ScLaPt₂Al₂ [P3̄m1] (at 4 GPa) was studied in hybrid DFT (HSE06), where its lowest ω_opt(Γ) (< 0 if imaginary) equals 74.69 cm^-1.

When C10H24Cu2N4O8 (P-1) at ambient pressure is measured, the volume is 8.57 Å³/atom (123 K, diffraction). C₁₀H₂₄Cu₂N₄O₈ [P1̄] (at 2 GPa) was studied in PET-OMat-S+D3(BJ) (machine-learned potential) (remark: not the ground state), where its cell volume per atom equals 7.8 A^3/atom.

La₆Ag₅Al [Cmmm] was studied in DFT (r2SCAN), where its elastic modulus c11 equals 76.6 GPa, its elastic modulus c12 equals 32.2 GPa, its elastic modulus c13 equals 47.7 GPa, its elastic modulus c22 equals 80.4 GPa, its elastic modulus c23 equals 46.2 GPa and its elastic modulus c33 equals 71.1 GPa.

P-type transport in Ba₂MgAs₂ [Cmc2₁] was studied in r2SCAN with spin–orbit coupling (remark: The undoped crystal's own electrons and holes change the coefficient by 10 μV/K or more up to 10¹⁸ per cm³ at 900 K, and the second set's often at heavier doping and lower temperature too. Those values hang on the gap, and on giving electrons and holes the same relaxation time. r2SCAN usually makes a gap too narrow. HSE06 gives these bands a gap of 1.40 eV), where its thermoelectric power at 600 K and a carrier density of 1e+18 cm⁻³ equals 574 μV/K, its thermoelectric power at 600 K and a carrier density of 1e+19 cm⁻³ equals 378 μV/K, its thermoelectric power at 600 K and a carrier density of 1e+20 cm⁻³ equals 201 μV/K and its thermoelectric power at 600 K and a carrier density of 1e+21 cm⁻³ equals 76 μV/K.

Y₂Zn₆Sn₃ [P6̄2m] was studied in DFT (r2SCAN), where its PDOS(E_F) of yttrium 4d orbitals per eV per atom of Y equals 0.49, its PDOS(E_F) of zinc 3d orbitals per eV per atom of Zn equals 0.005, its PDOS(E_F) of tin 5s orbitals per eV per atom of Sn equals 0.014 and its PDOS(E_F) of tin 5p orbitals per eV per atom of Sn equals 0.14.

CaLaAsSe [R3m] was studied in r2SCAN+D3(BJ), where its lowest ω_opt(Γ) (< 0 if imaginary) equals 108.1 cm^-1, its average high-frequency dielectric constant equals 8.167 and its long-wavelength index of refraction (isotropic average) equals 2.858.

Within r2SCAN+U, SrFeNpO₅ [C2/c] is found to have a Fe 3d PDOS per atom integrated over occupied states of 6.1, a centroid of the occupied Fe 3d PDOS (E_VBM = 0) of -3.71 eV, a Np 6d PDOS per atom integrated over occupied states of 1.7, a centroid of the occupied Np 6d PDOS (E_VBM = 0) of -4.85 eV, a Np 5f PDOS per atom integrated over occupied states of 3.6 and a centroid of the occupied Np 5f PDOS (E_VBM = 0) of -2.87 eV.

Within hybrid DFT (HSE06), GeAs2S6 [R3] is found to have a calculated VBM–CBM gap of 1.44 eV.

Within r2SCAN+rVV10, CsTbZnSe₃ [Cmcm] (at 300 K) is found to have a Λ_median of heat-carrying phonons of 15 nm, a thermal-conductivity-weighted median phonon group velocity of 1.5 km s⁻¹ and a thermal-conductivity-weighted median phonon lifetime of 11 ps.

Within r2SCAN+rVV10, Hf2VS2Se4 [P3m1] (on the lattice of Hf2TaS2Se4) is found to have a magnetic moment of 0.12 μB/atom.

Within r2SCAN with HSE06 band edges, F replacing O (F_O) in Li₄UO₅ [I4/m] (site 8h at 0.09 0.71 0) is found to have a free-to-bound emission linewidth at 300 K (hole capture in charge state 0) of 0.66 eV.

Within DFT (r2SCAN), Ge on Al's site next to Ge on Al's site in wurtzite AlN [P63mc] (remark: the host may rearrange around Ge_Al–Ge_Al(-2)) is found to have a transition level (0/2-) above E_v of 4.47 eV.

C₁₆H₉N₃O₂ [Cc] was studied in r2SCAN+rVV10, where its CBM effective mass equals 4.50 m0.

PtAu₂ [P3̄m1] was studied in HISS (remark: without LO-TO splitting), where its ω_max(Γ) equals 143 cm^-1.

Y₃Al₄Ge₂ [C2/m] was studied in DFT (r2SCAN), where its Y 4d PDOS per atom integrated over occupied states equals 2.2, its Y 4d-band center vs. E_F (occupied states) equals -2.13 eV, its Al 3p PDOS per atom integrated over occupied states equals 2.3, its Al 3p-band center vs. E_F (occupied states) equals -3.15 eV, its Ge 4s PDOS per atom integrated over occupied states equals 1.2 and its Ge 4s-band center vs. E_F (occupied states) equals -9.70 eV.

Within DFT (r2SCAN), a (102)-oriented ScPd₂Sn₂ surface [Pmmn] is found to have a work function Φ of 3.76 eV.